Simulation summary

Compound; Symmetry; Theory; r2SCAN Sommerfeld coefficient [mJ/(mol K²)]; expt.
hexagonal CsC8; P6/mmm; r2SCAN with the coupling to phonons; 6.35; CsC8 (phase not stated): Sommerfeld coefficient 5.67 mJ/(mol K²) (low-temperature specific heat)
hexagonal Ru3YB2; P6/mmm; r2SCAN with the coupling to phonons; 13.65; Sommerfeld coefficient 14.88 mJ/(mol K²) (at a low temperature, from the heat capacity, on a polycrystal)
rock-salt TaC; -; r2SCAN with the coupling to phonons; 2.76; Sommerfeld coefficient 3.1 mJ/(mol K²) (from the normal state's heat capacity, on a pressed powder)
tetragonal YB2C2; P4/mbm; r2SCAN with the coupling to phonons; 3.17; Sommerfeld coefficient 3.15 mJ/(mol K²) (below 1.6 K, by heat capacity, on a textured polycrystal)
IrTe2; P-3m1; r2SCAN with the coupling to phonons; 8.31; IrTe2 (C2/m): Sommerfeld coefficient 1.8 mJ/(mol K²) (at low temperatures, from the heat capacity, on a polycrystal)
orthorhombic PtLa; Cmcm; r2SCAN with the coupling to phonons; 4.91; Sommerfeld coefficient 6 mJ/(mol K²)
CsCl-type FeTi; -; r2SCAN with the coupling to phonons; 0.97; Sommerfeld coefficient 0.18 mJ/(mol K²) (CsCl type, annealed)